Simulation summary

| Crystal | Symmetry | System | Theory | Remark | Result | observed |
|---|---|---|---|---|---|---|
| TiPd<sub>4</sub>Pt | C2/m | - | r2SCAN meta-GGA | - | density of states at the Fermi level 0.61 per eV per atom | - |
| Mg<sub>2</sub>HfPd<sub>3</sub> | Cmmm | - | r2SCAN meta-GGA | - | ε<sub>2</sub>^inter(0.5 eV) 72; ε<sub>2</sub>^inter(0.75 eV) 33; ε<sub>2</sub>^inter(1 eV) 25; ε<sub>2</sub>^inter(1.25 eV) 23; ε<sub>2</sub>^inter(1.5 eV) 15; ε<sub>2</sub>^inter(2 eV) 8.5 | - |
| InAlSb<sub>2</sub> | R3m | O<sub>Sb</sub>, at (0, 0, 0.62), Wyckoff 3a | r2SCAN+rVV10 with HSE06 band edges | - | zero-phonon line energy E<sub>ZPL</sub> for capture of an electron by the defect with charge +1 0.77 eV; relaxation energy for electron capture in charge state +1 0.13 eV; average phonon energy for electron capture in charge state +1 25 meV; Huang–Rhys factor (lower bound) for electron capture in the +1 charge state 5.2; classical barrier for nonradiative electron capture in the +1 charge state 0.83 eV; PL band maximum ħω_max for radiative capture of a CBM electron in charge state +1 0.65 eV | - |
| MgRh5 | P-62m | - | SevenNet-l3i5 (machine-learned potential) | - | bulk modulus K 195 GPa | - |
| HfZrPd<sub>4</sub>In<sub>2</sub> | P-6m2 | - | r2SCAN meta-GGA | - | Hf 5d partial density of states at the Fermi level per eV per Hf atom 0.92; Zr 4d partial density of states at the Fermi level per eV per Zr atom 1.11; Pd 4d partial density of states at the Fermi level per eV per Pd atom 0.18; In 5s partial density of states at the Fermi level per eV per In atom 0.027; In 5p partial density of states at the Fermi level per eV per In atom 0.63 | - |
| Mg<sub>6</sub>InSn | P4/mmm | - | SevenNet-l3i5 (machine-learned potential) | - | modulus of rigidity (Hill average) 7.88 GPa; Hill-averaged Young's modulus 22.23 GPa; C11 56.11 GPa; C12 33.85 GPa; C13 33.64 GPa; C33 56.21 GPa | - |
| C<sub>16</sub>H<sub>8</sub>Br<sub>2</sub>F<sub>4</sub>N<sub>2</sub> | P-1 | - | r2SCAN+rVV10 | - | hole band mass in a direction inclined at 16° to [001] 2.3 mₑ; effective hole mass along a direction 10° from the a axis 3.4 mₑ; effective mass of holes at 4° to the ac-plane normal 17 mₑ | - |
| C<sub>11</sub>H<sub>13</sub>ClN<sub>2</sub>O | P-1 | - | r2SCAN+rVV10 | - | energy above the ground-state hull 193 meV/atom; atomization energy per atom 4.78 eV atom⁻¹; mass per unit volume 1.43 g/cc | - |
| Sc9Al3N2 | P-3m1 | at 8 GPa | DFT-LDA | doubtful: the average over energy may be far from the value at the Fermi level itself, and can even change the other way | DOS within ~0.4 eV of E<sub>F</sub> 0.725 states/eV per atom | - |
| Pm-3m ThTe(111) on Pnma Co2Si(001) | - | - | r2SCAN+rVV10 | - | separation work 3.15 J/m²; shortest distance across the interface 2.27 Å; ΔΦ (ThTe relative to Co<sub>2</sub>Si) -1.59 eV | - |
| YAgOS | R-3m | - | HSE06 hybrid DFT | without LO-TO splitting | highest phonon wavenumber at q = 0 (without LO–TO splitting) 498 1/cm | - |
| Ba<sub>6</sub>AsP<sub>2</sub>N | P2<sub>1</sub>/c | - | r2SCAN+rVV10 | - | electric field gradient (EFG) V<sub>zz</sub> at nitrogen nuclei 1.34 ×10²¹ V/m²; EFG asymmetry (N) 0.72; magnitude of C<sub>Q</sub>(N) 0.660 MHz; max. NQR freq. (N) 0.613 MHz | - |
| ZnIn<sub>4</sub>As<sub>4</sub>S | R3m | - | r2SCAN meta-GGA | - | wavenumber of the lowest-lying optical phonon at the Brillouin zone centre (negative if imaginary) 32.20 1/cm | - |
| Ag<sub>3</sub>InGeO<sub>5</sub> | P2/c | - | r2SCAN meta-GGA | - | net magnetization 0.00 μ_B/atom | - |
| VTaO<sub>4</sub> | C2/m | - | r2SCAN+D3(BJ)-ATM | - | highest spin moment of any atom 1.577 Bohr magnetons | - |
| Li<sub>2</sub>CeNpS<sub>4</sub> | P2/m | - | r2SCAN meta-GGA | - | net magnetization 0.00 μ_B/atom | - |
| titanium disulfide | R-3m | under 2 GPa pressure | DFT-LDA | - | V/N 18.3 Å3/atom | TiS2 (C2/m) at ambient pressure: volume = 39.12 Å³/atom (diffraction) |
| La<sub>3</sub>Bi<sub>2</sub>Te | P-3m1 | neutral v<sub>Te</sub>, 24-atom simulation cell | MS0 | - | DOS within ~0.4 eV of E<sub>F</sub> 0.466 states/eV per atom | - |
| CaMg<sub>6</sub>ZnO<sub>8</sub> | P4/mmm | temp. 300 K | r2SCAN meta-GGA | - | median mean free path Λ of thermal energy carriers 70 nm; median group velocity of heat-carrying phonons 5.2 km/s; median heat-carrier lifetime 16 ps | - |
| rock-salt indium monotelluride | - | neutral v<sub>Te</sub>, in the tellurium-rich limit | r2SCAN+rVV10 | - | defect formation energy without geometry optimisation 1.88 eV | - |
| Mo<sub>2</sub>AuC | R3m | - | PET-OMAD-S (machine-learned potential) | without LO-TO splitting | highest phonon wavenumber at q = 0 (without LO–TO splitting) 657 1/cm | - |
| Al<sub>3</sub>O<sub>3</sub>N | R-3m | - | r2SCAN meta-GGA | - | mass per unit volume 3.74 g/cc; ΔE vs. competing phases 58 meV/atom; atomization energy per atom 6.21 eV atom⁻¹ | Al3O3N (cubic, Fd-3m): density = 3.78 g/cm³ (calculated from lattice parameter) |
| Dy2Pd2Pb | P4/mbm | - | r2SCAN meta-GGA | - | average volume of dysprosium atoms by Bader partitioning 16.7 Å^3; average volume of palladium atoms by Bader partitioning 23.6 Å^3; average volume of lead atoms by Bader partitioning 30.0 Å^3 | - |
| titanium dioxide | P6<sub>3</sub>/mmc | - | G0W0+BSE | - | binding energy of the first direct exciton 1.073 eV; lowest bright exciton energy 4.655 eV; refractive index at 589 nm including excitonic effects 1.868 | TiO2 (P42/mnm): exciton binding = 0.004 eV (by wavelength-modulated optical absorption, on a single crystal); TiO2 (anatase, I41/amd): refractive index = 2.55 (in air) |